First-principles data

crystal & symmetry & functional & relative change in magnetic moment per unit volumetric strain, (dM/M)/(dV/V) & bulk modulus B [GPa] & lab value \\
\hline
VO2 & P4/ncc & r2SCAN+U & 0.26 & 157 & VO2 (monoclinic M1, P21/c): bulk modulus = 213 GPa (300 K, high-pressure powder XRD) \\
GdIn3 intermetallic & Pm-3m & DFT (r2SCAN) & 0.05 & 60.3 & - \\
Sc3Ni7P4 & C2/m & DFT (r2SCAN) & 3.52 & 174 & - \\
BaScSn intermetallic & P4/nmm & DFT (r2SCAN) & 0.40 & 31.8 & - \\
CoIr2Al3 intermetallic & P4/mmm & DFT (r2SCAN) & 2.42 & 227 & - \\
V6AlSn & Pm-3 & DFT (r2SCAN) & 2.74 & 121 & - \\
Lu2FeGa8 intermetallic & P4/mmm & DFT (r2SCAN) & 1.80 & 82.4 & - \\
manganese chromium sulfide Mn3CrS6 & R-3 & DFT (r2SCAN) & 0.36 & 61.3 & - \\
TiFeRhSn intermetallic & F-43m & DFT (r2SCAN) & 1.69 & 168 & - \\
nickel iron chromium sulfide NiFeCr4S8 & F-43m & DFT (r2SCAN) & 0.57 & 92.3 & - \\
TiPd4Zn5 intermetallic & P4/mmm & DFT (r2SCAN) & 1.61 & 146 & - \\
V5W4Mn intermetallic & P4/mmm & DFT (r2SCAN) & 3.40 & 201 & - \\
MnSc3S6 & R3 & DFT (r2SCAN) & 0.48 & 82.5 & - \\
TaCoNiGa intermetallic & F-43m & DFT (r2SCAN) & 1.21 & 204 & - \\
MnNi4Ge & C2/m & DFT (r2SCAN) & 0.93 & 186 & - \\
yttrium nickel platinum germanide Y2Ni3PtGe4 & P-4m2 & DFT (r2SCAN) & 1.82 & 137 & - \\
τ-manganese aluminum & - & DFT (r2SCAN) & 1.03 & 95.3 & - \\
lanthanum nickel iridium silicide La2NiIr4Si3 & P-4m2 & DFT (r2SCAN) & 3.14 & 176 & - \\
Ni3Pt intermetallic & P4/mmm & DFT (r2SCAN) & 1.08 & 221 & - \\
yttrium gallium silicide Y3Ga3Si & Imm2 & DFT (r2SCAN) & -1.27 & 78.8 & - \\
Sr2LaMn2O7 & I4/mmm & r2SCAN+U & 0.34 & 153 & - \\
Ti4VPd intermetallic & C2/m & DFT (r2SCAN) & 1.25 & 132 & - \\
lanthanum iron silicide LaFe4Si & Cmmm & DFT (r2SCAN) & 0.76 & 108 & - \\
chromium tin sulfide Cr5SnS8 & Cm & DFT (r2SCAN) & 0.35 & 49.5 & - \\